First-principles data

When SnTaMoS6 (P3m1, trigonal) (at p = 4.5 GPa) is calculated with M06-SX, the computed E_gap is 0.00 eV.

When Pt2Te2Se (R-3m, rhombohedral) is calculated with HSE, the computed E_gap is 0.00 eV.

We ran HSE on Ho3AlS6 (Cmc21, orthorhombic) (remark: 4f levels left out) and found that its computed E_gap is 3.18 eV.

We ran r²SCAN+U on Cs2MgVF6 (Fm-3m, cubic) and found that its computed E_gap is 3.68 eV.

We ran HSE06+D3 on tetragonal bismuth oxide bromide (under biaxial strain of -1.5% in the (001) plane) and found that its computed E_gap is 3.34 eV. In the lab, unstrained BiOBr (P4/nmm) shows a band gap of 2.92 eV (experimental value quoted from Springer Materials).

When Cd3Mg3SSe5 (P3m1, trigonal) is calculated with evGW@r²SCAN, the computed E_gap is 2.76 eV.

We ran HSE on ordered In0.5Ga0.5As (R3m, rhombohedral) and found that its computed E_gap is 0.47 eV. Experiment gives In0.5Ga0.5As (alloy) a band gap of 0.8 eV (polycrystal, 100 K, direct, n = 5e16 to 2.5e18 cm-3, photoconductivity).

When NbVF6 (I4/mmm, tetragonal) (under biaxial strain of +3% in the (001) plane) is calculated with v2-sregTM, the computed E_gap is 0.39 eV.

We ran HSE on LaRh2PtB (P4/mmm, tetragonal) and found that its computed E_gap is 0.00 eV.

When La3Fe2Cr2CmO12 (Pmm2) is calculated with HSE, the computed E_gap is 3.54 eV.

When MgCdGe2P3As (P1) is calculated with HISS, the computed E_gap is 2.32 eV.

When gold (Au) (uniaxially strained by -3% along [001]) is calculated with r²SCAN+SOC, the computed E_gap is 0.00 eV. In experiments on unstrained Au (Fm-3m), the band gap is 0 eV (a metal, no gap).